First-principles data

When Sc3AsTe2 (R-3m) is calculated with r²SCAN+rVV10, the shear elastic modulus is 48 GPa and the Young modulus is 119 GPa.
When Pr₂SiO₄(CN₂) (P1̄) is calculated with r2SCAN, the shear elastic modulus is 47.4 GPa, the Young modulus is 123 GPa, the lateral contraction ratio ν is 0.30, the calculated density is 5.04 g/cm3, the bulk modulus is 87.4 GPa and the universal anisotropic index is 2.0.
When ZnInMoO₄ (Imma) is calculated with r²SCAN+U, the shear elastic modulus is 43 GPa and the Young modulus is 119 GPa.
When Mg₃Au₂Ga (P4/mmm) is calculated with r2SCAN, the shear elastic modulus is 24.6 GPa, the Young modulus is 66.5 GPa, the lateral contraction ratio ν is 0.35, the calculated density is 8.31 g/cm3, the bulk modulus is 73.7 GPa and the universal anisotropic index is 4.9.
When BaCo₂N₂ (I4/mcm) is calculated with r2SCAN, the shear elastic modulus is 30.2 GPa, the Young modulus is 81.4 GPa, the lateral contraction ratio ν is 0.35, the calculated density is 5.73 g/cm3 and the bulk modulus is 76.4 GPa.
When CaGa₂MoO₆ (C2/c) is calculated with r²SCAN+U, the shear elastic modulus is 54.3 GPa, the Young modulus is 146 GPa, the lateral contraction ratio ν is 0.35, the calculated density is 4.99 g/cm3, the bulk modulus is 157 GPa and the universal anisotropic index is 0.80.
We ran r²SCAN+U on CuPd₂O₃ (Cccm) and found that its shear elastic modulus is 42 GPa and its Young modulus is 115 GPa.
When Pd₇Al₂Sn (I4/mmm) is calculated with r2SCAN, the shear elastic modulus is 46.2 GPa, the Young modulus is 126 GPa, the lateral contraction ratio ν is 0.36, the calculated density is 9.50 g/cm3, the bulk modulus is 152 GPa and the universal anisotropic index is 0.24.
We ran r2SCAN on Hf₅ZnIn₄ (P4/mmm) and found that its shear elastic modulus is 56.5 GPa, its Young modulus is 145 GPa, its lateral contraction ratio ν is 0.28, its calculated density is 11.4 g/cm3, its bulk modulus is 109 GPa and its universal anisotropic index is 0.53.
When C3H9ClN2O2 (P21) is calculated with r²SCAN+rVV10, the shear elastic modulus is 6.2 GPa, the Young modulus is 16.8 GPa, the lateral contraction ratio ν is 0.36, the calculated density is 1.52 g/cm3, the bulk modulus is 18.2 GPa and the universal anisotropic index is 1.8.
When Er₆IrI₁₀ (P1̄) is calculated with r²SCAN+rVV10, the shear elastic modulus is 15.2 GPa, the Young modulus is 37.2 GPa, the lateral contraction ratio ν is 0.23, the calculated density is 6.73 g/cm3, the bulk modulus is 22.3 GPa and the universal anisotropic index is 0.36.
We ran r2SCAN on Sc₂RhPdGa₄ (Amm2) and found that its shear elastic modulus is 47.1 GPa, its Young modulus is 125 GPa, its lateral contraction ratio ν is 0.33, its calculated density is 7.21 g/cm3, its bulk modulus is 121 GPa and its universal anisotropic index is 0.95.
When Sr₄Mg₃Pd₂ (C2/m) is calculated with r2SCAN, the shear elastic modulus is 12.1 GPa, the Young modulus is 31.3 GPa, the lateral contraction ratio ν is 0.29, the calculated density is 3.72 g/cm3, the bulk modulus is 24.3 GPa and the universal anisotropic index is 1.1.
We ran r2SCAN on Ti₃Pd₂ (P4/mmm) and found that its shear elastic modulus is 55.8 GPa, its Young modulus is 149 GPa, its lateral contraction ratio ν is 0.34, its calculated density is 7.49 g/cm3, its bulk modulus is 151 GPa and its universal anisotropic index is 1.4.
We ran r²SCAN+rVV10 on Ca₃Sb₂ (calcium antimonide) (Pnma) and found that its shear elastic modulus is 24.9 GPa, its Young modulus is 61.7 GPa, its lateral contraction ratio ν is 0.24, its calculated density is 3.80 g/cm3, its bulk modulus is 38.9 GPa and its universal anisotropic index is 0.13.
When BaCaZnAs₂ (Cmc2₁) is calculated with r²SCAN+rVV10, the shear elastic modulus is 31.6 GPa, the Young modulus is 78.3 GPa, the lateral contraction ratio ν is 0.24, the calculated density is 4.96 g/cm3, the bulk modulus is 48.2 GPa and the universal anisotropic index is 0.45.
When In₁₁S₁₆ (R3̄m) is calculated with PBEsol, the shear elastic modulus is 18 GPa and the Young modulus is 49 GPa.
We ran r2SCAN on LaIrPtGa2 (P4/nmm) and found that its shear elastic modulus is 39.8 GPa, its Young modulus is 109 GPa, its lateral contraction ratio ν is 0.37, its calculated density is 11.5 g/cm3, its bulk modulus is 136 GPa and its universal anisotropic index is 0.03.
When TiNbO4 (Cmmm) is calculated with r²SCAN+U, the shear elastic modulus is 97.8 GPa, the Young modulus is 253 GPa, the lateral contraction ratio ν is 0.29, the calculated density is 5.03 g/cm3, the bulk modulus is 203 GPa and the universal anisotropic index is 1.9.
We ran r2SCAN on Co₁₀SnB₃ (Fm3̄m) and found that its shear elastic modulus is 82 GPa.
When NiAs-type PtSn is calculated with r²SCAN+rVV10, the shear elastic modulus is 50 GPa and the Young modulus is 136 GPa.
We ran r2SCAN on Zr₂Fe₃Ni₄ (C2/m) and found that its shear elastic modulus is 60 GPa and its Young modulus is 160 GPa.
We ran r2SCAN on Ca₂Pt₃Sb (R3̄m) and found that its shear elastic modulus is 53.1 GPa, its Young modulus is 139 GPa, its lateral contraction ratio ν is 0.31, its calculated density is 11 g/cm3, its bulk modulus is 123 GPa and its universal anisotropic index is 0.37.
We ran r2SCAN on Cr₂GaC (chromium gallium carbide) (R3m) and found that its shear elastic modulus is 108 GPa, its Young modulus is 259 GPa, its lateral contraction ratio ν is 0.20, its calculated density is 6.76 g/cm3, its bulk modulus is 144 GPa and its universal anisotropic index is 0.05. When Cr2GaC (P63/mmc) is measured, the density is 6.81 g/cm³ (theoretical density from lattice parameters) and the bulk modulus is 188 GPa (powder, synchrotron XRD in a diamond anvil cell to 50 GPa).